compound	space group	experimental value	functional	result
monoclinic C12H12CuN4O4	C2/c	-	HSE06	highest Cu on-site moment magnitude within atom-centered spheres 0.74 μ_B
trirutile Cr2TeO6	-	ordered moment = 2.45 μB (for Cr, 4.2 K)	HSE06	highest Cr on-site moment magnitude within atom-centered spheres 2.43 μ_B
monoclinic MnCr3(PO4)4	Pm	-	HSE06	highest Mn on-site moment magnitude within atom-centered spheres 3.27 μ_B; highest Cr on-site moment magnitude within atom-centered spheres 2.42 μ_B
Mn4OF6	P42/nmc	-	HSE06	highest Mn on-site moment magnitude within atom-centered spheres 4.19 μ_B
monoclinic Ca2NiPaO6	C2/m	-	HSE06	highest Ni on-site moment magnitude within atom-centered spheres 0.92 μ_B
trigonal YMnPaO6	P312	-	HSE06	highest Mn on-site moment magnitude within atom-centered spheres 2.67 μ_B
rhombohedral Na2FeTeO6	R3	-	HSE06	highest Fe on-site moment magnitude within atom-centered spheres 3.38 μ_B; highest O on-site moment magnitude within atom-centered spheres 0.12 μ_B
LiInCr4O8	F-43m	-	HSE06	highest Cr on-site moment magnitude within atom-centered spheres 2.45 μ_B
orthorhombic ZnMnF4	Pnc2	-	HSE06	highest Mn on-site moment magnitude within atom-centered spheres 4.24 μ_B
monoclinic Ra2LaMoO6	C2/m	-	HSE06	highest Mo on-site moment magnitude within atom-centered spheres 0.50 μ_B
rhombohedral Co10Ge3O16	R-3m	-	HSE06	highest Co on-site moment magnitude within atom-centered spheres 2.64 μ_B; highest O on-site moment magnitude within atom-centered spheres 0.10 μ_B
weberite-type Ag2NiCrF7	Imma	-	HSE06	highest Cr on-site moment magnitude within atom-centered spheres 2.41 μ_B; highest Ni on-site moment magnitude within atom-centered spheres 1.76 μ_B
monoclinic SrLaCoFeO6	Cm	-	HSE06	highest Fe on-site moment magnitude within atom-centered spheres 3.85 μ_B; highest Co on-site moment magnitude within atom-centered spheres 1.46 μ_B
triclinic Cr3(P2O7)2	P-1	-	HSE06	highest Cr on-site moment magnitude within atom-centered spheres 3.07 μ_B
triclinic RbIn2TiBr6	P-1	-	HSE06	highest Ti on-site moment magnitude within atom-centered spheres 0.86 μ_B
monoclinic Cu2(AsO4)Cl	P21/m	-	HSE06	highest Cu on-site moment magnitude within atom-centered spheres 0.76 μ_B
orthorhombic Ba4HgI5	Immm	-	HSE06	highest Hg on-site moment magnitude within atom-centered spheres 0.44 μ_B
monoclinic MnCrTeO6	C2/c	-	HSE06	highest Mn on-site moment magnitude within atom-centered spheres 3.53 μ_B; highest Cr on-site moment magnitude within atom-centered spheres 2.41 μ_B
monoclinic MgCrF5	C2/c	-	HSE06	highest Cr on-site moment magnitude within atom-centered spheres 2.40 μ_B
monoclinic ZnV3O8	Cm	-	HSE06	highest V on-site moment magnitude within atom-centered spheres 0.74 μ_B
Rb3Li2RhF9	P-3m1	-	HSE06	highest Rh on-site moment magnitude within atom-centered spheres 0.63 μ_B
trigonal Rb3PbMn2F9	P-3m1	-	HSE06	highest Mn on-site moment magnitude within atom-centered spheres 4.24 μ_B
KCuScCl6	C2	-	HSE06	highest Cu on-site moment magnitude within atom-centered spheres 0.68 μ_B
monoclinic In3UI2Cl6	C2/m	-	HSE06	highest U on-site moment magnitude within atom-centered spheres 2.66 μ_B
Pb2FeO5	Cmcm	-	HSE06	highest Fe on-site moment magnitude within atom-centered spheres 3.94 μ_B
LiAc4PtO8	Cmmm	-	HSE06	highest Pt on-site moment magnitude within atom-centered spheres 0.44 μ_B
Sr2CeCrO6	P21/c	-	HSE06	highest Cr on-site moment magnitude within atom-centered spheres 1.70 μ_B
monoclinic MnB2S4O16	P21/c	-	HSE06	highest Mn on-site moment magnitude within atom-centered spheres 4.30 μ_B
orthorhombic LiCu2O2	Pnma	ordered moment = 0.85 μB (orthorhombic, for Cu, NMR and neutron diffraction)	HSE06	highest Cu on-site moment magnitude within atom-centered spheres 0.70 μ_B; highest O on-site moment magnitude within atom-centered spheres 0.15 μ_B
monoclinic MnSb2O6Te	C2/c	-	HSE06	highest Mn on-site moment magnitude within atom-centered spheres 4.13 μ_B
Ba2Ni(BO3)2	C2/m	-	HSE06	highest Ni on-site moment magnitude within atom-centered spheres 1.76 μ_B
monoclinic NaAg2SeCl8	P2/m	-	HSE06	highest Ag on-site moment magnitude within atom-centered spheres 0.21 μ_B; highest Cl on-site moment magnitude within atom-centered spheres 0.11 μ_B